Crystal  Space group  System  Theory  Remark  Result  lab value
BaB2S4  P21/c  at 600 K  DFT-r2SCAN  -  κL 1.3 W m-1 K-1; κL (isotopically pure) 1.3 W m-1 K-1; phonon thermal conductivity for a grain size of 100 nm 1.1 W m-1 K-1; phononic thermal diffusivity 0.68 mm²/s; isochoric heat capacity per unit volume 1.89 MJ/(m³ K); heat-capacity-weighted anharmonic linewidth (% of frequency) 3.4  -
Sr₃Sn₂O₇  Cmcm  -  SevenNet-0 (machine-learned potential)  -  E_form -2.36 eV/atom  -
skutterudite RhSb₃  -  -  LAK  -  elastic stiffness constant C33 159 GPa; elastic stiffness constant C44 47.4 GPa; elastic stiffness constant C66 47.4 GPa  -
SrMg₃Au₃  P6₃/m  -  DFT-r2SCAN  -  density of states at the Fermi level with spin-orbit coupling 0.29 per eV per atom  -
NdTeCl  P4/nmm  -  r2SCAN+rVV10  4f levels left out  E_hull 0.0 meV atom⁻¹; volumetric mass density 6.29 g/cm³; E_form (SOC) -2.209 eV/atom  -
K₂SrI₂Cl₂  I4/mmm  -  r2SCAN+rVV10 shifted to the HSE06 gap  -  refractive index extrapolated to infinite wavelength 1.69; electronic dielectric constant 2.87; index of refraction n for 589 nm light 1.73; optical anisotropy Δn in the long-wavelength limit 0.031; 589 nm birefringence 0.034; Abbe value 29  -
BaAuTeF  P4/nmm  holes in the valence band  r2SCAN+SOC  The undoped crystal's own electrons and holes change the coefficient by 10 μV/K or more up to 10¹⁸ per cm³ at 900 K, and the second set's often at heavier doping and lower temperature too. Those values hang on the gap, and on giving electrons and holes the same relaxation time. r2SCAN usually makes a gap too narrow. HSE06 gives these bands a gap of 1.33 eV  highest power factor normalised by the relaxation time at 600 K 17 ×10¹⁰ W/(m K² s); highest power factor normalised by the relaxation time at 900 K 29 ×10¹⁰ W/(m K² s)  -
Cu  Fm-3m  at 600 K  DFT-r2SCAN  -  third- to second-order force ratio F3/F2 in percent at classical thermal displacements 27; percentage of the inverse lifetime of heat-carrying phonons due to four-phonon collisions 28; Wigner coherence term as a percentage of total κL 2  -
InGa₅TeSe₅  Cm  two-dimensional (2D) nanosheet, 2 layers  r2SCAN+rVV10  -  cleaving energy 0.25 J m-2  -
ScMn₃C₂  Amm2  -  DFT-r2SCAN  -  Sc local moment -0.20 μ_B  -
CaCuAs  P6₃/mmc  -  HISS  -  lowest zone-center optical phonon frequency (negative if imaginary) 83.01 cm-1  -
NaGeP  R3m  -  r2SCAN+rVV10  -  dNN(Ge–P) 2.40 Å; dNN(Na–P) 2.99 Å  -
SrSeO₃ (1 0 -1)  P2₁/m  outermost layer Se, subsurface 2 O  DFT-r2SCAN  -  surface relaxation Δz of the outer Se atoms (relative to the slab center, outward positive) 0.11 Å  -
LiI (100) on top of rhombohedral InSe (0001)  -  -  r2SCAN+rVV10  -  interfacial work of separation 0.188 J m-2; shortest distance across the interface 3.74 Å; interface dipole barrier -0.138 eV  -
Ba2SrAl2P4  C2/m  -  DFT-r2SCAN  -  r2SCAN band gap without spin-orbit coupling 0.64 eV  -
K₃Fe₂O₄  Fdd2  -  r2SCAN+U shifted to the HSE06 gap  -  computed absorption onset energy minus bandgap 1.14 eV; direct-transition absorption onset at α = 10 × 10⁴ cm⁻¹ 3.93 eV; α_direct at λ = 589 nm 0.00 per μm; η_max of an ideal 0.5 μm thick solar cell (direct transitions only) 1.7 %  -
Fe5Si2B  I4/mcm  -  PBEsol+DMFT at 600 K with a fixed double counting  -  percentage of magnetic-ion-derived states at the poorer edge of the DMFT gap Eg, reported as 0 if Eg is zero or set by a wide band 0.00 %; site-averaged persistent magnetic moment μ_Fe in DMFT 0.86 μ_B  -
SnSbSe  R-3m  -  DFT-HSE06  -  computed lowest direct bandgap 0.22 eV; computed band gap in the presence of spin-orbit coupling 0.10 eV; computed lowest direct bandgap including spin-orbit interaction 0.10 eV  -
Sr₅Sb₃F  I4/mcm  conduction electrons  HSE06+SOC  -  highest power factor normalised by the relaxation time at 300 K 11 ×10¹⁰ W/(m K² s); highest power factor normalised by the relaxation time at 600 K 29 ×10¹⁰ W/(m K² s); highest power factor normalised by the relaxation time at 900 K 42 ×10¹⁰ W/(m K² s)  -
Ca₄AgAu₅  P4/mmm  -  DFT-r2SCAN  -  worst-axis ρ0λ 19.3 ×10⁻¹⁶ Ω m²  -
Ga₃O₃N  Pm  -  DFT-HSE06  -  computed lowest direct bandgap 2.58 eV; computed band gap in the presence of spin-orbit coupling 2.54 eV  -
MgCdZnO3  R3m  -  SevenNet-l3i5+D3(BJ) (machine-learned potential)  -  lowest zone-center optical phonon frequency (negative if imaginary) 55.33 cm-1  -
epsilon-TeI₄  -  +2.4% biaxial strain in the (001) plane, other dimensions held  DFT (LDA)  -  average electron effective mass 1.41 m0  -
chalcopyrite CuGaTe₂  I-42d  +1.5% uniaxial strain along [001], other dimensions held  DFT-r2SCAN  -  lowest zone-center optical phonon frequency (negative if imaginary) 60.76 cm-1  -
MgNi₂Zn₃  P6/mmm  -  DFT-r2SCAN  -  density of states at the Fermi energy 0.51 per eV per atom  -
Ti₃S₂Se₃Te  P3m1  -  rVV10  -  lowest zone-center optical phonon frequency (negative if imaginary) 23.29 cm-1  -
Y3Al5S12  Ia-3d  -  DFT-r2SCAN  -  E_hull 0.0 meV atom⁻¹; cohesive energy 4.98 eV/atom; volumetric mass density 3.18 g/cm³  -
Ba5SrIn6  Immm  -  DFT-r2SCAN  -  elastic stiffness constant C11 48.2 GPa; elastic stiffness constant C12 17.9 GPa; elastic stiffness constant C13 6.5 GPa; elastic stiffness constant C22 33.6 GPa; elastic stiffness constant C23 16.2 GPa; elastic stiffness constant C33 52.4 GPa  -
CdCl2 on In2Se3-oct  -  -  r2SCAN+rVV10 with HSE06 band edges  -  CBO (CdCl₂ relative to In₂Se₃-oct) 1.84 eV  -
Sb₄N₆O  Pnnm  -  DFT (LDA)  -  computed E_gap 1.07 eV  -
BaAu₄Ga₂Al  R-3m  -  DFT-r2SCAN  -  Vzz at the Ba nucleus -4.65 ×10²¹ V/m²; EFG asymmetry (Ba) 0.00; absolute value of the nuclear quadrupole coupling constant of barium 26.5 MHz; highest ν_NQR(Ba) 13.3 MHz; Vzz at the Ga nucleus 7.35 ×10²¹ V/m²; EFG asymmetry (Ga) 0.00  -
CrF₄  P2₁/c  -  r2SCAN+U+rVV10  -  atomic volume 11.5 Å³/atom  CrF4 (C2/c): volume 12.42 Å³/atom (diffraction)